Computed values

CsCuBr2 (Cmcm, orthorhombic) / r²SCAN / calculated band gap 2.2 eV
ZrPd3Si3 (Cmcm, orthorhombic) / GGA-PBE / density 7.66 g/cm³ / energy above competing phases 4 meV/atom / cohesive energy 5.17 eV/atom / states at Fermi level 0.28 per eV per atom
neptunium monoarsenide (Fm-3m, cubic) / r2SCAN+rVV10 / largest atomic moment 3.62 μB / magnetisation 0.88 T / size of the spin polarisation at Fermi level 44 % / lead of parallel spins over the best other order 40 meV per magnetic atom; vs experiment: ordered moment = 2.5 μB (NaCl type, single crystal, for Np, field-induced ferromagnetic state at 50 kOe, neutron diffraction)
platinum disulphide (P-3m1, trigonal), sheet, 1L / HSE / calculated band gap 2.7 eV; vs experiment: PtS2 (1T layered, P-3m1): band gap = 1.03 eV (few layers, film, 3.8 nm, 77 K, STS)
B20 PtAl, at 7.5 gigapascals / PET-OMAD-S (machine-learned potential) / shear modulus (Hill average) 82.57 GPa / Young's modulus (Hill average) 220.3 GPa / elastic constant C11 342.0 GPa / elastic constant C12 160.5 GPa / elastic constant C44 77.51 GPa / Poisson's ratio (Hill average) 0.334
Cu2CrSnS4 (I-42m, tetragonal) / r2SCAN+rVV10 / volume 20 Å³/atom
Ti2NbGa (Cmcm, orthorhombic) / isotropic Eliashberg theory in PBEsol / superconducting temperature by isotropic Eliashberg theory 1.0 K
LaY3O6 (P3m1, trigonal), La_Y^{×} center (site 3 of 3), cell size N_atoms = 30 / r²SCAN / mean outward shift of the defect site's first shell of neighbours 0.072 Å / largest shift of a host atom 0.108 Å
TlYS2 (R-3m, rhombohedral) / PBE0@PBE / calculated band gap 2.8 eV
mercury selenogallate (I-4, tetragonal), keeping the HgGa2S4 lattice / WC / hole mass (harmonic mean over directions) 0.182 m_e
LiZrSe2 (P-3m1) / r2SCAN+rVV10 / density 5.34 g/cm³ / cohesive energy 4.81 eV/atom / states at Fermi level 0.39 per eV per atom
TeOF2 (P21, monoclinic) / r²SCAN / volume 15 Å³/atom; vs experiment: volume = 15.07 Å³/atom (diffraction)
rock-salt potassium bromide (Fm-3m, cubic), at 3 gigapascals / GGA-PBEsol / volume 31 Å³/atom; vs experiment: KBr (Fm-3m) at ambient pressure: volume = 35.69 Å³/atom (diffraction)
Ga3Al (Cm, monoclinic) / r2SCAN+rVV10 / spin polarisation of the current, negative for the minority spin 0.0 % / root-mean-square Fermi velocity 10.49 10⁵ m/s / lowest plasma frequency of any direction 2.10 eV / resistivity times mean free path 29.6 10⁻¹⁶ Ω m² / resistivity times mean free path, along the best axis 16.3 10⁻¹⁶ Ω m² / resistivity times mean free path, along the worst axis 93.5 10⁻¹⁶ Ω m²
SrCeN2 (Pmmm, orthorhombic) / r²SCAN / net moment 0.0 μB/atom
LuOF (P21/c), temperature: 300 / Boltzmann equation in PET-MAD, on a structure that the potential relaxed and DFT didn't / mean lattice thermal conductivity at 300 K by the Boltzmann equation in a learned potential 7.16 W/(m K) / lattice thermal conductivity in its best direction at 300 K by the Boltzmann equation in a learned potential 8.81 W/(m K) / lattice thermal conductivity in its worst direction at 300 K by the Boltzmann equation in a learned potential 5.32 W/(m K) / ratio of the best direction's lattice thermal conductivity to the worst's at 300 K by the Boltzmann equation in a learned potential 1.65 / mean lattice thermal conductivity with one isotope of each element at 300 K by the Boltzmann equation in a learned potential 7.16 W/(m K) / mean width of the phonons, as a share of their frequency, at 300 K by the Boltzmann equation in a learned potential 2.0 %
HfZrS4 (P2/m, monoclinic), sheet, 1L / PBE+D3(BJ) / cleavage energy 0.4 J/m2
Ho2ZnTiO6 (P21/m, monoclinic) / HSE (remark: 4f levels left out) / calculated band gap 4.1 eV
Sc2GaN3 (I4/mmm, tetragonal), -4.5% uniaxial strain parallel to [001] / GGA-PBEsol (remark: doubtful: the gap is so narrow that the bands may be inverted) / hole mass (harmonic mean over directions) 0.367 m_e
EuBe2Ge2 (I4/mmm, tetragonal) / r²SCAN / energy of formation -0.4 eV/atom
SrAuCd (Pnma, orthorhombic) / r²SCAN / net moment 0.0 μB/atom
Cs2AcBr5 (Cmcm) / r2SCAN+rVV10 / energy of formation -2.2 eV/atom
K2NiFeO4 (I-4, tetragonal) / r2SCAN+U / volume 15 Å³/atom
MnSn2F6 (P1, triclinic) / r²SCAN / volume 15 Å³/atom
Nb2TaC3 (P-3m1, trigonal), keeping the Hf2TaC3 lattice / GGA-PBEsol / mean distance to the nearest neighbour 2.264 Å / mean distance from the Nb site to its 6 nearest neighbours 2.280 Å
LuHfC2 (R-3m, rhombohedral) / r²SCAN / resistivity at 300 K of a square wire 8 nm wide in r2SCAN 20.5 μΩ cm
GaTaC2 (P63mc, hexagonal) / PET-OMAD-S (machine-learned potential) / lowest optical phonon at the zone centre (negative if imaginary) 55.18 cm⁻¹
Heusler ThAu2In, (100)-oriented surface / GGA-PBE / surface energy 1.1 J/m2
Sc4BN5 (C2/m, monoclinic) / HSE03 / calculated band gap 0.9 eV
Cs2CrI4 (Cmce) / r2SCAN+rVV10 (remark: the magnetic order is undecided) / net moment 0.6 μB/atom
Bi2CdTe3 (P-3m1, trigonal) / r²SCAN / energy of formation -0.2 eV/atom
B1 lutetium(III) nitride / GGA-PBEsol / lattice constant a 4.709 Å / density 12.02 g/cm³ / mean distance to the nearest neighbour 2.355 Å / mean distance from Lu to its 6 nearest neighbours 2.355 Å; vs experiment: a = 4.766 Å (rock-salt), density = 11.6 g/cm³